Task: estimate the r²SCAN+rVV10 result for NaIO2F2 (Cmcm).
Answer: cell volume per atom 15.1 Å3/atom
As measured, it has a volume of 15.43 Å³/atom (293 K, diffraction).

Q: What does r²SCAN give for GdKS4 (#125)?
A: The cell volume per atom is 23.6 Å3/atom.

Q: What does GGA-PBEsol give for NiCo2Ta2Ge (#63)?
A: The ρ_calc is 13.21 g/cm³ and the total density of states (TDOS) at EF is 0.90 per eV per atom.

Task: estimate the r²SCAN+rVV10 result for 2H-SnS2 (+1.5% biaxial strain in (0001), no Poisson relaxation).
Answer: me* 0.44 m₀

Q: What does r²SCAN give for GaCuNi5Te2 (#107)?
A: The cell volume per atom is 15.0 Å3/atom.

Task: estimate the r²SCAN result for Ru2CsAs2 (#139).
Answer: α_sol (flat surface) 61 %, Q_LSP (−ε′/ε″) at 633 nm 0.00, reflectance (633 nm) 38 %, visible light transmittance of a film 10 nm thick 31 %, reflectance contrast between polarisations at 633 nm 0 points and imaginary part of the interband dielectric function averaged over 800–2500 nm 7.4

Q: What does r²SCAN+rVV10 give for ScPtZn (Pnma)?
A: The theoretical VBM–CBM gap is 0.00 eV.

Q: What does r²SCAN give for C15 Be2Nb?
A: The ρ_calc is 5.29 g/cm³, the energy relative to competing phases is 20 meV per atom and the total density of states (TDOS) at EF is 0.46 per eV per atom.
Measurements on it find a density of 5.279 g/cm³ (X-ray density).

Q: What does r²SCAN+D4 give for (CH3OCl)(HCl) (P21)?
A: The ρ_calc is 1.57 g/cm³ and the energy relative to competing phases is 175 meV per atom.

Q: What does our DFT code (r²SCAN) give for the 4H polytype of SiC containing 10^18 Al dopant atoms/cm³ after growth at 2025 °C in a 10^−0.5 bar hydrogen ambient with anion share 1 (remark: hydrogen from H2 or its compound with the anion, whichever gives it the lower chemical potential; in holes, at the solubility limit)?
A: The common logarithm of the doping limit per cubic centimetre is 20.50.

Task: estimate the GGA-PBEsol result for In2Se2S (Cc).
Answer: formation energy -0.50 eV per atom

Q: What does r²SCAN+U+rVV10 give for wurtzite MnO?
A: The total magnetic moment per atom is 0.00 Bohr magnetons per atom.

Task: estimate the r²SCAN result for AlMoTi2 (#225).
Answer: total magnetic moment per atom 0.00 Bohr magnetons per atom

Q: What does r²SCAN give for NbGaTe (#129)?
A: The cell volume per atom is 21.6 Å3/atom.

Task: estimate the VASP (PBEsol with hybrid band edges) result for CuI co-doped with 10^15.1 cm⁻³ Na and 10^15 cm⁻³ Cd and grown at 350 °C with an anion share of 0.75.
Answer: common logarithm of the number of holes per cubic centimeter 19.14, acceptor ionization energy 0.150 eV, log₁₀(solubility/cm⁻³) 17.27 and supersaturation Δμ -0.269 eV

Task: estimate the r²SCAN+rVV10 result for WO2Cl2 (Fmm2).
Answer: mean conduction-band effective mass parallel to the layers 1.23 m₀

Q: What does rev-vdW-DF2 give for La2GeI2 (#166)?
A: The theoretical VBM–CBM gap is 0.36 eV.

Task: estimate the r²SCAN result for CoLaH6 (#166).
Answer: total magnetic moment per atom 0.00 Bohr magnetons per atom

Q: What does r²SCAN give for Ag2WS4 (I-42m)?
A: The ρ_calc is 4.91 g/cm³, the energy relative to competing phases is 63 meV per atom and the cohesive energy Ec is 4.03 eV per atom.

Q: What does r²SCAN give for HgPdBa2 (#225)?
A: The formation energy is -0.49 eV per atom.

Q: What does r²SCAN give for WScC2 (#176)?
A: The formation energy is -0.47 eV per atom.

Q: What does r²SCAN give for Fe2Ag2TeSe3 (#5)?
A: The maximum local moment m_max is 3.43 μ_B, the volume magnetization μ0M is 0.00 T and the E(lowest non-FM order) − E(FM) is -408 meV per magnetic atom.

Task: estimate the GGA-PBEsol result for WZrC (#156).
Answer: density of states within about 0.2 eV of the Fermi energy 0.575 states/eV per atom, mean carrier speed at the Fermi energy 2.113 10⁵ m/s, G_VRH 67.78 GPa, Hill-averaged Young's modulus 185.2 GPa, single-crystal elastic constant C11 397.5 GPa and single-crystal elastic constant C12 157.1 GPa

Task: estimate the r²SCAN result for YPaRu2 (Fm-3m).
Answer: ρ_calc 10.93 g/cm³, cohesive energy Ec 6.16 eV per atom and total density of states (TDOS) at EF 0.91 per eV per atom

Q: What does r²SCAN+D4 give for IrSeBr (#11)?
A: The cell volume per atom is 22.9 Å3/atom.

Q: What does r²SCAN give for Pd2Na7As (#12)?
A: The α_sol (flat surface) is 37 %, the Q_LSP (−ε′/ε″) at 633 nm is 0.80, the reflectance (633 nm) is 63 %, the visible light transmittance of a film 10 nm thick is 51 %, the reflectance contrast between polarisations at 633 nm is 7 points and the second-largest principal plasma energy ħω_p as a fraction of the largest is 0.98.

Task: estimate the GGA-PBE result for NbVN2 (#187).
Answer: density of states within about 0.2 eV of the Fermi energy 0.153 states/eV per atom and mean carrier speed at the Fermi energy 2.410 10⁵ m/s

Task: estimate the GGA-PBE result for CoLaGe3 (#107).
Answer: total magnetic moment per atom 0.00 Bohr magnetons per atom

Q: What does HSE give for PdBaF4 (#140)?
A: The cell volume per atom is 17.5 Å3/atom.

Q: What does r²SCAN+rVV10 give for Mo3W3K2Te6 (#11)?
A: The ρ_calc is 7.54 g/cm³, the energy relative to competing phases is -2 meV per atom and the cohesive energy Ec is 4.77 eV per atom.

Task: estimate the PET-OMAD-S (machine-learned potential) result for SnGeSi4 (#119).
Answer: formation energy 0.08 eV per atom

Q: What does r²SCAN give for AlIn2As2Sb (#119)?
A: The hole effective mass mh* harmonically averaged over directions is 0.093 m₀.